Calculated properties

| Crystal | Symmetry | System | lab value | Theory | Result |
|---|---|---|---|---|---|
| rutile tin dioxide | - | - | C44 103.1 GPa (single crystal, 300 K), Poisson's ratio 0.29 (298 K) | PET-OMAD-S (machine-learned potential) | c44 87.45 GPa; polycrystalline Poisson's ratio ν (Hill average) 0.348 |
| CdHgSe2 | P3m1 | - | - | DFT (PBEsol) | c44 11.97 GPa; polycrystalline Poisson's ratio ν (Hill average) 0.374; longitudinal acoustic velocity (polycrystalline average) 3.211 km/s; isotropic aggregate V_S 1.438 km/s; Debye characteristic temperature from elastic data 157.8 K |
| In2NP | P-4m2 | - | - | DFT (PBEsol) | c44 43.89 GPa; polycrystalline Poisson's ratio ν (Hill average) 0.328; empirical-model Hv 5.344 GPa; longitudinal acoustic velocity (polycrystalline average) 4.930 km/s; isotropic aggregate V_S 2.493 km/s; Debye characteristic temperature from elastic data 306.4 K |
| fluorite-type Ga2Au | - | - | Debye temperature 192 K (CaF2 type, calorimetric, from 1.4-4.2 K heat capacity, low-temperature calorimetry) | DFT (PBE) | c44 22.83 GPa; polycrystalline Poisson's ratio ν (Hill average) 0.391; longitudinal acoustic velocity (polycrystalline average) 3.155 km/s; isotropic aggregate V_S 1.336 km/s; Debye characteristic temperature from elastic data 166.2 K |
| AlB2-type zirconium diboride | P6/mmm | - | C44 248 GPa (hexagonal), Poisson's ratio 0.144 (AlB2 type), Debye temperature 585 K (calorimetric, low temperature, acoustic modes only convention, low-temperature heat capacity) | PET-OMat-S (machine-learned potential) | c44 250.6 GPa; polycrystalline Poisson's ratio ν (Hill average) 0.129; longitudinal acoustic velocity (polycrystalline average) 9.297 km/s; isotropic aggregate V_S 6.068 km/s; Debye characteristic temperature from elastic data 910.2 K |
| AuCu3-type LuPd3 | - | - | - | DFT-LDA | c44 95.69 GPa; polycrystalline Poisson's ratio ν (Hill average) 0.319; longitudinal acoustic velocity (polycrystalline average) 4.558 km/s; isotropic aggregate V_S 2.352 km/s; Debye characteristic temperature from elastic data 312.8 K |
| tantalum niobium carbide (TaNbC) | P3m1 | - | - | PET-OMAD-S (machine-learned potential) | c44 67.66 GPa; polycrystalline Poisson's ratio ν (Hill average) 0.312; longitudinal acoustic velocity (polycrystalline average) 5.344 km/s; isotropic aggregate V_S 2.792 km/s; Debye characteristic temperature from elastic data 388.6 K |
| B2 RuZr | Pm-3m | - | - | DFT (PBEsol) | c44 68.27 GPa; polycrystalline Poisson's ratio ν (Hill average) 0.313; longitudinal acoustic velocity (polycrystalline average) 5.755 km/s; isotropic aggregate V_S 3.002 km/s; Debye characteristic temperature from elastic data 389.8 K |
| purple plague (AuAl2) | Fm-3m | - | Debye temperature 192 K (from 197Au recoil-free fraction, Mössbauer recoil-free fraction) | DFT (PBEsol) | c44 52.68 GPa; polycrystalline Poisson's ratio ν (Hill average) 0.339; longitudinal acoustic velocity (polycrystalline average) 4.697 km/s; isotropic aggregate V_S 2.317 km/s; Debye characteristic temperature from elastic data 295.4 K |
| lead mercury telluride (Pb2HgTe3) | P-3m1 | - | - | WC | c44 14.10 GPa; polycrystalline Poisson's ratio ν (Hill average) 0.386; longitudinal acoustic velocity (polycrystalline average) 2.768 km/s; isotropic aggregate V_S 1.194 km/s; Debye characteristic temperature from elastic data 127.2 K |
| ruthenium zirconium nitride (RuZr3N4) | I4/mmm | - | - | MACE-MPA-0 (machine-learned potential) | c44 84.54 GPa; polycrystalline Poisson's ratio ν (Hill average) 0.317; longitudinal acoustic velocity (polycrystalline average) 6.763 km/s; isotropic aggregate V_S 3.504 km/s; Debye characteristic temperature from elastic data 516.1 K |
| niobium molybdenum germanide (NbMoGe4) | P4/mmm | - | - | PET-OMat-S (machine-learned potential) | c44 121.4 GPa; polycrystalline Poisson's ratio ν (Hill average) 0.196; longitudinal acoustic velocity (polycrystalline average) 5.807 km/s; isotropic aggregate V_S 3.570 km/s; Debye characteristic temperature from elastic data 465.5 K |
| sodium | P63/mmc | - | Debye temperature 159 K (hcp, calorimetric); Na (Im-3m): transverse speed of sound 1.7 km/s (293 K); Na (bcc, Im-3m): Poisson's ratio 0.315 (90 K), longitudinal speed of sound 3200 m/s | PET-OMAD-S (machine-learned potential) | c44 2.73 GPa; polycrystalline Poisson's ratio ν (Hill average) 0.347; longitudinal acoustic velocity (polycrystalline average) 3.341 km/s; isotropic aggregate V_S 1.618 km/s; Debye characteristic temperature from elastic data 163.3 K |
| zircon-type LuPO4 | I41/amd | - | C44 84.6 GPa (Brillouin scattering), Poisson's ratio 0.31 (Hill average of elastic constants measured by Brillouin scattering), longitudinal speed of sound 6.4 km/s (as a Hill average, from the elastic constants), transverse speed of sound 3.35 km/s (as a Hill average, from the elastic constants), Debye temperature 495.1 K (single crystal, from elastic constants) | PET-OMAD-S (machine-learned potential) | c44 51.26 GPa; polycrystalline Poisson's ratio ν (Hill average) 0.253; longitudinal acoustic velocity (polycrystalline average) 5.705 km/s; isotropic aggregate V_S 3.280 km/s; Debye characteristic temperature from elastic data 477.6 K |
| intermetallic NiCuAl | P3m1 | - | - | PET-OMAD-S (machine-learned potential) | c44 56.17 GPa; polycrystalline Poisson's ratio ν (Hill average) 0.314; longitudinal acoustic velocity (polycrystalline average) 5.712 km/s; isotropic aggregate V_S 2.976 km/s; Debye characteristic temperature from elastic data 432.4 K |
| tantalum vanadium nitride (TaV2N3) | P-6m2 | - | - | PET-MAD-S 1.6 (machine-learned potential) | c44 234.3 GPa; polycrystalline Poisson's ratio ν (Hill average) 0.165; longitudinal acoustic velocity (polycrystalline average) 8.077 km/s; isotropic aggregate V_S 5.116 km/s; Debye characteristic temperature from elastic data 795.2 K |
| zinc telluride | - | at p = 2 GPa | ZnTe (F-43m) at ambient pressure: Poisson's ratio 0.3, longitudinal speed of sound 3.8 km/s (298 K), Debye temperature 223.2 K (0 K value from elastic constants); ZnTe (cubic, F-43m) at ambient pressure: C44 31.2 GPa | DFT (PBEsol) | c44 32.95 GPa; polycrystalline Poisson's ratio ν (Hill average) 0.323; longitudinal acoustic velocity (polycrystalline average) 3.955 km/s; isotropic aggregate V_S 2.021 km/s; Debye characteristic temperature from elastic data 224.9 K |
| intermetallic TlMgBi | P4/nmm | - | - | DFT (PBEsol) | c44 3.62 GPa; polycrystalline Poisson's ratio ν (Hill average) 0.353 |